Simulation summary

Compound; Space group; Functional; Result; measured
La3OsO7; Cmcm; DFT-r2SCAN; "largest spin moment within a sphere 1.31 μB; best other order less best altermagnet -2.4 meV per magnetic atom"; ordered moment = 1.7 μB (orthorhombic ordered defect-fluorite variant, for Os, neutron powder diffraction)
Y2CrPt3Ge4; P-4m2; DFT-r2SCAN; largest spin moment within a sphere 3.02 μB; -
Sr2CoPdO6; P-1; r²SCAN+U; largest spin moment within a sphere 2.65 μB; -
LuFe6Ge6; P6/mmm; DFT-r2SCAN; "largest spin moment within a sphere 2.54 μB; best other order less best altermagnet -290 meV per magnetic atom"; ordered moment = 1.45 μB (powder, for Fe, 295 K, neutron diffraction)
LiEuGdSe3; C2/m; r²SCAN+rVV10; largest spin moment within a sphere 6.99 μB; -
SrCu2(BO3)2; I4/mcm; r²SCAN+U; largest spin moment within a sphere 0.68 μB; -
MgMnV2O6; Cm; r²SCAN+U; largest spin moment within a sphere 3.97 μB; -
AlTi2V2S8; Imm2; DFT-r2SCAN; "largest spin moment within a sphere 1.75 μB; best other order less best altermagnet -146 meV per magnetic atom"; -
VPdPt; Imm2; DFT-r2SCAN; largest spin moment within a sphere 1.31 μB; -
CsAuPaTe3; Cmcm; r²SCAN+rVV10; largest spin moment within a sphere 1.08 μB; -
Mn2PdAu2; C2/m; DFT-r2SCAN; largest spin moment within a sphere 4.17 μB; -
K3Ce2ZrSe6; C2/m; r²SCAN+rVV10; largest spin moment within a sphere 1.05 μB; -
HfMn2Pd9; P4/mmm; DFT-r2SCAN; largest spin moment within a sphere 4.17 μB; -
TlSr2FeO5; Cmc2_1; r²SCAN+U; "largest spin moment within a sphere 3.70 μB; best other order less best altermagnet -83 meV per magnetic atom"; -
RbSr2USe5; Immm; r²SCAN+rVV10; largest spin moment within a sphere 1.26 μB; -
Gd3ScO6; Cmc21; DFT-r2SCAN; "largest spin moment within a sphere 6.86 μB; mean spin splitting in the top 1 eV of filled states 0.018 eV; mean spin splitting in the bottom 1 eV of empty states 0.010 eV; best other order less best altermagnet -0.1 meV per magnetic atom"; -
AgFeO2; C2/c; r²SCAN+U; "largest spin moment within a sphere 3.98 μB; best other order less best altermagnet -3.5 meV per magnetic atom"; -
BaCo6Ga12; R-3m; DFT-r2SCAN; largest spin moment within a sphere 0.79 μB; -
ZnFeF5; P2_1/c; r²SCAN+U; "largest spin moment within a sphere 4.05 μB; best other order less best altermagnet -1.2 meV per magnetic atom"; -
CrPd9Cu2; P4/mmm; DFT-r2SCAN; largest spin moment within a sphere 3.33 μB; -
Co2Rh3Pt2; Cmmm; DFT-r2SCAN; largest spin moment within a sphere 2.27 μB; -
NaPbCu2Br6; C2/c; r²SCAN+U+rVV10; "largest spin moment within a sphere 0.27 μB; best other order less best altermagnet -49 meV per magnetic atom"; -
Ni(OH)2; P-3m1; r²SCAN+U+rVV10; largest spin moment within a sphere 1.72 μB; ordered moment = 2 μB (beta, brucite type, powder, for Ni, neutron diffraction)
CoIn2Se4; I-4; r²SCAN+rVV10; largest spin moment within a sphere 2.35 μB; -